Simulation summary

Formula, Symmetry, System, measured, Method, Remark, Result
KCd2, Imma, -, -, r2SCAN, -, ρ 4.69 g/cm3; energy above the convex hull of competing phases 15 meV atom⁻¹; E_coh per atom 1.08 eV atom⁻¹; Fermi-level density of states 0.59 per eV per atom
marshite (CuI), -, -, band gap 3.1 eV (zincblende), r2SCAN, -, calculated band-gap energy 1.79 eV
BiTeCl, P63mc, -, -, vdW-DF3-opt2, -, volume 32.7 A^3/atom
orthorhombic Cu1 P3 Si2, #36, -, -, "a calculation of effective masses (r2SCAN on HSE06+D3's structure, without spin-orbit coupling)", -, ⟨mh*⟩ 0.69 m₀; electron density-of-states effective mass 1.37 m₀; m*e along the lightest axis 0.36 m₀; heaviest principal electron mass 0.44 m₀; splitting between the lowest and next conduction bands at the conduction band minimum 0.04 eV; DOS effective mass md* for holes 1.26 m₀
orthorhombic In1 N3 Sc2, #71, -, -, PBEsol, -, elastic Debye temperature θD 679.6 K
rhombohedral S2 Sn2 Ta1, #166, -, -, vdW-DF-cx, -, ρ 7.27 g/cm3; Fermi-level density of states 0.617 per eV per atom
tetragonal K1 Li1 Te1, #129, -, volume 30.12 Å³/atom (diffraction), r2SCAN, -, volume 30.1 A^3/atom
trigonal Br1 Ge1 I1, #156, -, -, r2SCAN+rVV10, -, ΔHf -0.42 eV atom⁻¹
hexagonal S2 Zr1, #186, "freestanding sheet, 1-layer slab", -, LDA, -, cleavage energy 0.26 J/m^2
zircon-type LuAsO₄, -, -, volume 12.53 Å³/atom (diffraction), PBE, -, volume 13.0 A^3/atom
BAlSb2, P3m1, -, -, PBEsol, -, lowest zone-centre optic mode frequency (negative when imaginary) 48.43 cm^-1
rhombohedral In1 N2 Sc1, #160, "uniaxial [11-20] strain of +2.25%, laterally clamped", -, PBE, -, calculated minimum direct energy gap 1.157 eV
rhombohedral Br2 Se1 Sn2, #166, -, -, r2SCAN+rVV10, -, volume 30.9 A^3/atom
IrAgNiAl3, P4mm, -, -, PBEsol, -, (ρλ)_ab 15.93 10⁻¹⁶ Ω m²; (ρλ)_c 12.70 10⁻¹⁶ Ω m²; Poisson's ratio (Voigt–Reuss–Hill average) 0.310; polycrystalline longitudinal sound velocity 5.303 km s⁻¹; transverse elastic wave velocity in the polycrystal 2.782 km s⁻¹; elastic Debye temperature θD 387.2 K
orthorhombic B4 Ca1 Re1, #65, -, -, r2SCAN, -, magnetic moment per atom 0.00 μB per atom
orthorhombic Ca3 Pb1 S4, #47, -, -, "a calculation of effective masses (r2SCAN on HSE06's structure, without spin-orbit coupling)", -, ⟨mh*⟩ 0.39 m₀; electron density-of-states effective mass 0.808 m₀; m*e along the lightest axis 0.425 m₀; heaviest principal electron mass 0.791 m₀; splitting between the lowest and next conduction bands at the conduction band minimum 1.45 eV; DOS effective mass md* for holes 0.481 m₀
Mn3Os3SiAs2, P-62m, -, -, r2SCAN, -, ρ 11.65 g/cm3; energy above the convex hull of competing phases 61 meV atom⁻¹; E_coh per atom 5.22 eV atom⁻¹; Fermi-level density of states 0.09 per eV per atom
tetragonal As1 Cu2 Li1 Se4, #82, -, -, r2SCAN, -, ρ 4.97 g/cm3; energy above the convex hull of competing phases 21 meV atom⁻¹; E_coh per atom 3.19 eV atom⁻¹
Sn2Si4C5Ge, P3m1, -, -, LAK, doubtful: it includes the strain energy of another functional's geometry, ΔHf 0.44 eV atom⁻¹
orthorhombic O3 Pb1 Se1, #62, -, "O3 Pb1 Se1 (monoclinic, P21/m): density 7 g/cm³ (298 K)", PBE, -, ρ 6.62 g/cm3; energy above the convex hull of competing phases 13 meV atom⁻¹; E_coh per atom 4.01 eV atom⁻¹
cubic V1 Zn3, #221, -, volume 14.24 Å³/atom (diffraction), PET-OMAD-S (machine-learned potential), -, volume 13.3 A^3/atom
rhombohedral Bi1 Se2 Tl1, #166, -, -, HSE06, -, calculated smallest direct gap 0.65 eV; ρ 7.84 g/cm3; energy above the convex hull of competing phases -66 meV atom⁻¹
cubic As1 Ni1 S1, #198, -, -, PBE, -, magnetic moment per atom 0.00 μB per atom
orthorhombic Hf1 O5 Y2, #63, -, -, HSE06, -, volume 15.4 A^3/atom
rhombohedral Al2 As1 P1, #166, -, -, GFN1-xTB (tight binding), -, lowest zone-centre optic mode frequency (negative when imaginary) 155.7 cm^-1
rhombohedral As1 F6 K1, #166, -, -, HSE06@PBE, -, calculated band-gap energy 7.45 eV
Rb2OTe, Cmc21, -, -, HSE06, -, calculated smallest direct gap 3.12 eV
rhombohedral Bi1 Ca1 O3, #146, -, -, r2SCAN+rVV10, -, volume 14.8 A^3/atom
Mo9O21(PO4), P1, -, -, r2SCAN+U, -, maximum local magnetic moment 1.41 μB; magnetization 0.00 T
monoclinic Ir2 Pb1 Se3, #4, -, -, r2SCAN+rVV10, -, bulk modulus K 140 GPa
ZB InP, -, under biaxial strain of -1.5% in the (001) plane, unstrained InP (F-43m): band gap 1.34 eV (298 K), PBE0@PBE, -, calculated band-gap energy 2.00 eV
hexagonal Bi1 Cu1 Yb1, #186, -, -, PBE, -, ρ 10.37 g/cm3; energy above the convex hull of competing phases 40 meV atom⁻¹; E_coh per atom 3.03 eV atom⁻¹; Fermi-level density of states 0.26 per eV per atom